## triclinic InGa$_{2}$BP$_{4}$ [P1, triclinic]
DFT-PBEsol results
V/N: 19.0 Å³/atom

## orthorhombic LiTlThS$_{3}$ [Cmcm, orthorhombic]
r²SCAN+rVV10 results
V/N: 25.1 Å³/atom

## orthorhombic Hf$_{2}$Nb$_{3}$MoN$_{6}$ [Amm2, orthorhombic], -3% isotropic strain within the (001) plane
DFT-r2SCAN results
V/N: 10.4 Å³/atom

## cubic caesium cadmium chloride [Pm$\bar{3}$m, cubic]
r²SCAN+rVV10 results
V/N: 28.4 Å³/atom
experiment: volume 28.12 Å³/atom (diffraction)

## monoclinic Cu$_{2}$CdSnS$_{2}$Se$_{2}$ [C2, monoclinic]
DFT-r2SCAN results
V/N: 22.8 Å³/atom

## rhombohedral MgHgZn$_{2}$S$_{4}$ [R3m, rhombohedral], +1.2% isotropic strain within the (0001) plane
DFT (LDA) results
V/N: 21.3 Å³/atom

## tetragonal BaAgZnAs$_{2}$ [I$\bar{4}$m2, tetragonal]
MS-B86bl results
V/N: 23.2 Å³/atom

## monoclinic cobalt phosphorus trisulfide [C2/m, monoclinic]
DFT (LDA) results
V/N: 16.4 Å³/atom

## orthorhombic Sc$_{2}$SnAs [Cmcm, orthorhombic]
DFT-r2SCAN results
V/N: 22.3 Å³/atom

## tetragonal Cs$_{2}$BiOF$_{5}$ [I4mm, tetragonal]
DFT-PBEsol results
V/N: 22.5 Å³/atom

## monoclinic MgCd$_{3}$SeTe$_{3}$ [Cm, monoclinic]
DFT-PBEsol results
V/N: 32.3 Å³/atom

## monoclinic Al$_{2}$CrO$_{5}$ [C2/c, monoclinic]
r²SCAN+U results
V/N: 9.1 Å³/atom

## trigonal HfZr$_{3}$Sb$_{2}$P$_{2}$ [P3m1, trigonal]
DFT-r2SCAN results
V/N: 21.1 Å³/atom

## orthorhombic Pt$_{4}$Pd$_{5}$Zn [Pmmm, orthorhombic]
DFT-PBEsol results
V/N: 14.6 Å³/atom

## orthorhombic Zr$_{3}$TaTc$_{4}$C$_{4}$ [Pma2, orthorhombic]
DFT-r2SCAN results
V/N: 13.2 Å³/atom

## K2NiF4-type Ca2GeO4 [I4/mmm]
DFT-HSE06 results
V/N: 11.7 Å³/atom
experiment: Ca2GeO4 (Pnma): volume 14.46 Å³/atom (295 K, diffraction)

## C2N3S3 [P21/c]
r²SCAN+rVV10 results
V/N: 15.0 Å³/atom

## Bi3Cu2Sb3O14 [C2/m]
r²SCAN+U results
V/N: 12.7 Å³/atom

## LaCu6Al5 [Fddd]
DFT-r2SCAN results
V/N: 14.8 Å³/atom

## trigonal CdZnSSe [P3m1, trigonal]
PET-MAD-S 1.6 (machine-learned potential) results
V/N: 24.0 Å³/atom

## orthorhombic Gd$_{2}$W$_{2}$O$_{9}$ [Cmcm, orthorhombic]
DFT-r2SCAN results
V/N: 12.6 Å³/atom

## Au4CuGa [Cmmm]
DFT-r2SCAN results
V/N: 16.1 Å³/atom

## Sn2SeTe [Pmn21], +2.4% uniaxial strain along [100]
rev-vdW-DF2 results
V/N: 30.1 Å³/atom

## tetragonal ScZrRuZn [P4mm, tetragonal]
DFT-r2SCAN results
V/N: 17.7 Å³/atom

## trigonal CsLiGeF$_{6}$ [P312, trigonal], +1.5% isotropic strain within the (0001) plane
HISS results
V/N: 17.3 Å³/atom

## trigonal Sr$_{3}$Ni$_{2}$Cu$_{2}$Sb$_{4}$ [P$\bar{3}$m1, trigonal]
r²SCAN+rVV10 results
V/N: 24.6 Å³/atom

## rhombohedral InAlO$_{3}$ [R3c, rhombohedral]
DFT-r2SCAN results
V/N: 10.2 Å³/atom

## orthorhombic Zr$_{3}$VCo$_{2}$ [Fmm2, orthorhombic]
DFT-r2SCAN results
V/N: 16.7 Å³/atom

## tetragonal Ba$_{2}$Pd$_{5}$Sb [I4mm, tetragonal]
DFT-r2SCAN results
V/N: 24.9 Å³/atom

## monoclinic C$_{13}$H$_{17}$BrO$_{5}$S [P2$_{1}$, monoclinic]
r²SCAN+rVV10 results
V/N: 9.8 Å³/atom

## Ca6Mg2CN [P4/mmm], at 2 GPa
CHGNet 0.3.0 (machine-learned potential) results
V/N: 24.7 Å³/atom

## rhombohedral Hf$_{3}$ON [R3c, rhombohedral]
DFT-r2SCAN results
V/N: 13.8 Å³/atom